crystal & symmetry & case & theory & remark & result & observed \\
\hline
Mn$_2$VO$_4$ & C2/m & - & DFT (r2SCAN) & - & cell volume per atom 11 Å^3/atom & - \\
InAl2Sb3 & I-4m2 & - & DFT (PBE) & - & cell volume per atom 32 Å^3/atom & - \\
delta′-LiAl$_3$ & Pm$\bar{3}$m & - & PET-OMAD-S (machine-learned potential) & - & VRH shear modulus G 41.89 GPa; Young's modulus E in the Hill approximation 101.8 GPa; elastic stiffness coefficient c$_{11}$ 113.9 GPa; elastic stiffness coefficient c$_{12}$ 32.54 GPa; elastic stiffness coefficient c$_{44}$ 42.73 GPa; Poisson's ratio (Voigt–Reuss–Hill average) 0.215 & - \\
Sr$_2$Ga$_2$Se & R$\bar{3}$m & - & r2SCAN+rVV10 & - & magnetic moment 0.0 Bohr magnetons per atom & - \\
BeH(BH4) & Cc & - & DFT (PBE) & - & formation energy per atom -0.1 eV atom⁻¹ & - \\
InSb & R$\bar{3}$m & - & r2SCAN+rVV10 & - & formation energy per atom -0.1 eV atom⁻¹ & InSb (zincblende, F-43m): formation enthalpy = -29.3 kJ/mol (298 K) \\
InSe & - & 2D form & DFT-LDA & - & valence band maximum below the vacuum level 6.1 eV & - \\
(210)-oriented B2 RuGa surface & - & - & DFT (r2SCAN) & - & work function Φ 4.4 eV & - \\
CsFeO2 & I-42d & transition: Néel & DFT (r2SCAN) & - & energy cost of spin disorder 231 meV per spin; retention of local moment size upon spin disordering 103 %; pressure difference Δp (magnetically disordered minus ordered) 1.4 GPa & - \\
SiNBr & Pca21 & - & hybrid DFT (HSE06) & - & calculated minimum direct energy gap 5.68 eV & - \\
Cu3Au-type HfRh$_3$ & - & - & DFT (r2SCAN) & - & calculated density 13.47 g/cm3; E$_{coh}$ per atom 6.45 eV atom⁻¹; density of states at the Fermi energy 0.80 per eV per atom & - \\
Ge$_2$BiSb$_3$Te$_8$ & Pm & 2D form, 2 layers & rSCAN & doubtful: so small a gap may close between the k-points & calculated bandgap 0.1 eV & - \\
NaIO$_4$ & P2$_1$/c & - & DFT (r2SCAN) & - & calculated density 4.66 g/cm3; decomposition energy ΔE$_d$ (compound minus competing phases) 120 meV atom⁻¹; E$_{coh}$ per atom 2.96 eV atom⁻¹ & NaIO4 (tetragonal, I41/a): density = 4174 kg/m³ (298 K) \\
MgHfO$_3$ & R32 & - & PBE0 & - & calculated minimum direct energy gap 7.15 eV; calculated density 7.25 g/cm3; decomposition energy ΔE$_d$ (compound minus competing phases) 66 meV atom⁻¹ & - \\
Cr$_6$Be$_7$ & R$\bar{3}$m & - & DFT (PBE) & - & magnetic moment 0.0 Bohr magnetons per atom & - \\
Li$_2$CaGeO$_4$ & I$\bar{4}$2m & +4.5% biaxial strain in the (001) plane & GW (G0W0 from PBE) & - & calculated bandgap 6.3 eV & - \\
Mg(BrO$_3$)$_2$ & Fdd2 & - & DFT (r2SCAN) & - & calculated density 3.79 g/cm3; E$_{coh}$ per atom 2.83 eV atom⁻¹ & - \\
rock-salt ScN & Fm-3m & - & DFT (PBE) & - & bulk modulus K 199 GPa & bulk modulus = 221 GPa (powder, synchrotron XRD in a diamond anvil cell to 53.9 GPa) \\
rocksalt CaS & - & - & DFT (PBEsol) & - & calculated density 2.683 g/cm3; average nearest-neighbor distance 2.816 Å; length of lattice vector a 5.632 Å; average S-site bond length (6 nearest neighbors) 2.816 Å & density = 2.602 g/cm³ (rock salt, 298 K, X-ray density), a = 5.69 Å (powder, X-ray diffraction) \\
H2CoO2 & P-3m1 & sheet, 3 layers & rev-vdW-DF2 & - & cleavage energy 0.5 J m⁻² & - \\
CsScGeCl6 & F-43m & - & r2SCAN+rVV10 & - & formation energy per atom -1.9 eV atom⁻¹ & - \\
MnPt & P4/mmm & - & DFT (r2SCAN) & - & magnetic moment 0.0 Bohr magnetons per atom & - \\
CsLiP$_2$O$_6$ & P1 & - & DFT (r2SCAN) & - & magnetic moment 0.0 Bohr magnetons per atom & - \\
LaBiO$_2$Cl$_2$ & P4mm & - & hybrid DFT (HSE06) & - & calculated bandgap 3.5 eV & - \\
LaGa2 & P6/mmm & - & r2SCAN+SOC & - & formation energy per atom -0.8 eV atom⁻¹ & formation enthalpy = -208 kJ/mol (by direct synthesis calorimetry) \\
Li$_2$CaGe & Fm$\bar{3}$m & - & DFT (r2SCAN) & - & formation energy per atom -0.5 eV atom⁻¹ & - \\
Ga$_3$Al$_3$As$_5$Sb & P3m1 & -1.5% biaxial strain in the (10-10) plane & GFN1-xTB (tight binding) & - & energy relative to the unstrained structure 3.498 meV atom⁻¹; average in-plane stress (tensile positive) -1.630 GPa & - \\
delafossite AgInO$_2$ & - & +3% biaxial strain in the (0001) plane & DFT (PBE) & - & energy relative to the unstrained structure 13.60 meV atom⁻¹; average in-plane stress (tensile positive) 4.842 GPa & - \\
Cl$_2$O & I4$_1$/amd & - & r2SCAN+D4 & - & calculated density 2.21 g/cm3 & - \\
ringwoodite (Mg$_2$SiO$_4$) & - & +1.6% biaxial strain in the (001) plane, other dimensions held & rigid-ion Morse (force field) & - & energy relative to the unstrained structure 6.135 meV atom⁻¹; average in-plane stress (tensile positive) 6.053 GPa & - \\
MgAuGa$_4$ & I4/mcm & wavelength: 633, thickness: 10 & DFT (PBEsol) & - & volume-normalized absorption cross-section of a small spherical particle in water, averaged over λ = 700–1350 nm 2.1 μm² per μm³; mean imaginary relative permittivity ε″ due to interband transitions in the 800–2500 nm range 72.4 & - \\
LiBH$_4$ & I$\bar{4}$ & - & DFT (PBE) & - & calculated density 0.69 g/cm3; decomposition energy ΔE$_d$ (compound minus competing phases) 24 meV atom⁻¹; E$_{coh}$ per atom 3.14 eV atom⁻¹ & LiBH4 (Pnma): density = 660 kg/m³ (298 K) \\